Calculated properties

Calculations on HfSn2S4Se2 (space group Cm) with rVV10 yield a lowest ω_opt(Γ) (< 0 if imaginary) of 41.60 1/cm.

Calculations on the strontium hafnium lead oxide Sr4HfPbO8 (space group P2/m, No. 10) (+4.5% shear strain between [001] and [010]) with r2SCAN+SOC yield an energy relative to the unstrained structure of 6.133 meV atom⁻¹ and a stress in shear of 2.866 GPa.

With DFT (r2SCAN), we obtain for a (100)-oriented surface of manganese iron boride Mn3Fe20B6 (space group Fm-3m, No. 225) a vacuum work function of 4.14 eV.

With DD-RSH-CAM, we obtain for a boron-on-silicon substitution in HP2-SiS2 (space group P2_1/c, No. 14) (site 4e at 0.06 0.14 0.34) a (0/−) level relative to the valence band maximum of 1.50 eV and a (0/−) level's depth below the conduction band minimum of 3.19 eV.

With PET-MAD-S 1.6 (machine-learned potential), we obtain for ordered Sn1.5Si1.5C4 (space group R3m, No. 160) (at 4.5 GPa) a V/N of 11.9 Å3/atom.

Calculations on the promethium oxide Pm2O3 (space group P-3m1, No. 164) with DFT (r2SCAN) yield a number of 5d electrons per promethium atom in filled states of 1.3, an occupied Pm 5d band centre relative to the VBM of -2.11 eV, a number of 2p electrons per oxygen atom in filled states of 4.9 and an occupied O 2p band centre relative to the VBM of -1.45 eV.

With DFT (r2SCAN), we obtain for Mg4In7Sn (space group P-1) a C44 of 10.5 GPa, a C55 of 13.1 GPa, a C66 of 11.5 GPa, a C14 of 1.6 GPa, a C15 of 0.1 GPa and a C16 of -0.1 GPa.

Calculations on SrCuSbOSe2 (space group P2_1/m, No. 11) with DFT (r2SCAN) yield a vibrational contribution to the free energy at 50 K of 29 meV atom⁻¹, a vibrational contribution to the free energy at 100 K of 24 meV atom⁻¹, a vibrational contribution to the free energy at 200 K of 1 meV atom⁻¹, a vibrational contribution to the free energy at 298 K of -33 meV atom⁻¹, a vibrational contribution to the free energy at 600 K of -180 meV atom⁻¹ and a vibrational contribution to the free energy at 1000 K of -433 meV atom⁻¹.

With DFT (r2SCAN), we obtain for Mg3Zn2In intermetallic (space group Cmmm, No. 65) a hyperbolic spectral bandwidth Δ(ħω) of 0.00 eV and an interband ε2 averaged over 800–2500 nm of 44.

Calculations on Mg5Sc3 intermetallic (space group I4/mmm, No. 139) with DFT (r2SCAN) yield an intrinsic resistivity at 300 K of 29.4 μΩ-cm.

Calculations on the strontium nickel zinc arsenide Sr2Ni4ZnAs3 (space group P-4m2, No. 115) with DFT (r2SCAN) yield a 4d-projected local density of states at the Fermi level per eV per strontium atom of 0.37, a 3d-projected local density of states at the Fermi level per eV per nickel atom of 0.74, a 3d-projected local density of states at the Fermi level per eV per zinc atom of 0.009, a 4s-projected local density of states at the Fermi level per eV per arsenic atom of 0.024 and a 4p-projected local density of states at the Fermi level per eV per arsenic atom of 0.42.

Calculations on YSbOS2 (space group P4/nmm, No. 129) (on the lattice of BiSbOS2) with rVV10 yield a lowest ω_opt(Γ) (< 0 if imaginary) of -155.3 1/cm.

Calculations on Ca2YGaO (space group P4/mmm) with DFT (r2SCAN) yield a distance between the nearest calcium and oxygen atoms of 2.34 angstrom, a distance between the nearest yttrium and oxygen atoms of 2.40 angstrom and a distance between the nearest yttrium and gallium atoms of 3.31 angstrom.

Calculations on RbAgZrSe2S (space group P21/m) with r2SCAN+rVV10 shifted to the HSE06 gap yield a calculated energy difference ΔE (absorption onset minus band gap) of 0.90 eV, a photon energy at which the direct absorption coefficient reaches 10 μm⁻¹ of 2.54 eV, an α_dir(589 nm) of 1.7 per μm and a photovoltaic efficiency limit of a 0.5 μm film from direct optical transitions of 16.4 %.

Calculations on Sr5CaAl2O8F2 (space group Fmm2, No. 42) with DFT (r2SCAN) yield a b-axis hole mass mh,b of 1.5 m_0, a hole effective mass along a of 2.1 m_0 and a mh* (∥ c) of 3.4 m_0.

Calculations on CuAl3Se5 (space group P1) with DFT (r2SCAN) yield an E_above_hull of 2 meV atom⁻¹, a cohesive energy of 3.93 eV per atom and a calculated density of 4.25 g/cm^3.

With r2SCAN+rVV10 with HSE06 band edges, we obtain for a hydrogen interstitial in strontium arsenide SrAs (space group P-62m, No. 189) (in the growth that favours it most) (remark: further charges may be stable) an E_form (EF at midgap) of 0.62 eV.

With r2SCAN+rVV10, we obtain for RbTlCuBr4 (space group P-1) a distance between the nearest copper and bromine atoms of 2.34 angstrom, a distance between the nearest thallium and bromine atoms of 3.29 angstrom and a distance between the nearest rubidium and bromine atoms of 3.34 angstrom.

Calculations on TiAg intermetallic (space group Fd-3m, No. 227) with SCAN (remark: doubtful: it includes the strain energy of another functional's geometry) yield a heat of formation of 0.18 eV per atom. Experiment gives TiAg (P4/nmm) a formation enthalpy of -3.199 kJ/mol (powder, direct synthesis calorimetry).

With r2SCAN+rVV10, we obtain for melt-quenched amorphous S50Sb29Ge21 (remark: a learned potential made the glass; this method failed its lab check; its conductivities tend to be low) a vibrational thermal conductivity at 100 K in the Allen–Feldman model of 0.144 W m⁻¹ K⁻¹, a vibrational thermal conductivity at 150 K in the Allen–Feldman model of 0.158 W m⁻¹ K⁻¹, a vibrational thermal conductivity at 200 K in the Allen–Feldman model of 0.164 W m⁻¹ K⁻¹, a vibrational thermal conductivity at 250 K in the Allen–Feldman model of 0.168 W m⁻¹ K⁻¹, a vibrational thermal conductivity at 400 K in the Allen–Feldman model of 0.172 W m⁻¹ K⁻¹ and a vibrational thermal conductivity at 500 K in the Allen–Feldman model of 0.173 W m⁻¹ K⁻¹.

Calculations on Sc3CrS6 (space group R-3) with DFT (r2SCAN) yield a T_Curie of 18 K, a magnetic ordering temperature in the mean-field approximation of 28 K, a Curie-Weiss temperature θCW of 28 K, a spin-wave bandwidth of 10 meV, a magnon stiffness of 21 meV Å² and an exchange stiffness of 0.12 pJ/m.

Calculations on p-type conduction in yttrium bismuth oxide YBiO4 (space group P2/c, No. 13) with HSE06 with spin–orbit coupling yield a thermopower at 600 K for a doping level of 1e+18 cm⁻³ of 760 uV/K, a thermopower at 600 K for a doping level of 1e+19 cm⁻³ of 562 uV/K, a thermopower at 600 K for a doping level of 1e+20 cm⁻³ of 365 uV/K and a thermopower at 600 K for a doping level of 1e+21 cm⁻³ of 180 uV/K.

Calculations on La2NiAg3 intermetallic (space group Pmm2, No. 25) with DFT (r2SCAN) yield an absorption cross section per unit volume of a small sphere in water from 400 to 700 nm of 25 μm²/μm³ and an absorption cross section per unit volume of a small sphere in water from 700 to 1350 nm of 5.4 μm²/μm³.

With EAM (force field), we obtain for Ti5Al2 intermetallic (space group C2/m, No. 12) (at 3 GPa) (remark: doubtful: it relaxed to a cell whose proportions differ from the given one's by over 8%) a lowest ω_opt(Γ) (< 0 if imaginary) of 151.5 1/cm.

Calculations on the Si 2p core level of Nb5Si3 (space group P63/mcm) (reference: silicon, in space group 227) with DFT (r2SCAN) yield a binding energy relative to the Fermi level of 98.49 eV, a XPS binding energy shift of -0.30 eV, a ΔBE (initial-state contribution) of -0.09 eV and a relaxation contribution to the binding energy shift of -0.21 eV.

Calculations on the titanium sulfide TiS3 (space group P2_1/m, No. 11) with DFT (r2SCAN) yield a temperature coefficient of the conduction band edge at 300 K (fixed lattice) of 0.07 meV/K, a zero-point renormalization of the conduction band minimum at fixed lattice parameters of -2 meV and a conduction band edge shift at 300 K (fixed lattice) of 16 meV.

Calculations on Ca26GeS27 (space group Fm-3m, No. 225) with DFT (r2SCAN) yield a V/N of 23.0 Å3/atom.

With r2SCAN+U, we obtain for Ni2FePdO6 (space group R3) a volume dependence of the magnetic moment, ∂ln m/∂ln V of 0.48 and a hydrostatic bulk modulus of 197 GPa.

With r2SCAN+rVV10, we obtain for the tin tungsten oxide Sn2WO5 (space group P2_1/c, No. 14) (at 300 K) a median mean free path of heat-carrying phonons of 17 nm, a v_median of heat-carrying phonons of 1.6 km/s and a median lifetime of heat-carrying phonons of 9.6 ps.

Calculations on Ta2O3(SO3)2 (space group P21/c) with DFT (r2SCAN) yield an effective mass of holes at 5° to the a-axis of 5.5 m_0, a b-axis hole mass mh,b of 8.2 m_0 and a hole effective mass at 5° from the normal to the ab plane of 18 m_0.

With r2SCAN+rVV10, we obtain for Pd3B(001) on Rh(110) an interface separation energy of 3.62 J/m², a minimum atom–atom distance between film and substrate of 2.10 angstrom and a work function difference (Pd3B minus Rh) of 0.453 eV.

With hybrid DFT (HSE06), we obtain for Cd4Zn3S6Se (space group R3m, No. 160) (at 2 GPa) a lowest ω_opt(Γ) (< 0 if imaginary) of 24.55 1/cm.